First-principles data

compound	space group	case	theory	calculated band gap [eV]	lab value
MgZr$_{4}$O$_{9}$ (magnesium zirconium oxide)	C2/m, monoclinic	-	HSE06	5.31	-
Co-Ni-Pd compound CoNiPd	C2/m, monoclinic	-	r2SCAN	0.00	-
Sr$_{4}$Ga$_{8}$Ge$_{15}$ (strontium gallium germanide)	R3, rhombohedral	-	HSE06	0.78	-
K4La3PuTe8	R-3m	-	HSE06	1.91	-
Rb$_{3}$ScPu$_{2}$S$_{6}$ (rubidium scandium plutonium sulfide)	C2/m, monoclinic	-	HSE06	2.48	-
Na2Ca2(CO3)3	Amm2	-	HSE06	6.74	optical gap 6.05 eV (powder, UV cutoff edge in diffuse reflectance)
C$_{4}$Cl$_{6}$	C2/m, monoclinic	pressurized to 6 GPa	DD-RSH-CAM	6.42	-
AgCuAs₂Se₄	Fmm2	-	HSE06	0.00	-
Ti$_{2}$RuNi$_{2}$Si$_{5}$ (titanium ruthenium nickel silicide)	I4mm, tetragonal	I4mm-ordered, unlike-pair fraction 56%	HSE06	0.00	-
YLaPS	R3m, rhombohedral	-	r2SCAN	0.00	-
Al$_{2}$S$_{3}$ (aluminum sulfide)	R3m, rhombohedral	-	HSE06+D3	2.75	Al2S3 (α, P61): band gap 4.1 eV (300 K)
Y-Mg-Al compound Y$_{6}$MgAl$_{5}$	Cmmm, orthorhombic	-	r2SCAN	0.00	-
TlGe$_{3}$SbTe$_{5}$	R3m, rhombohedral	-	r²SCAN+rVV10	0.43	-
Al$_{0.938}$Mo$_{0.062}$N	P6$_{3}$mc, hexagonal	random solid solution	HSE06	1.90	-
PbBa$_{2}$B$_{2}$S$_{6}$	C2/m, monoclinic	-	HSE06	1.98	-
Cs3NaW2O8	P-3m1	-	HSE06	6.59	-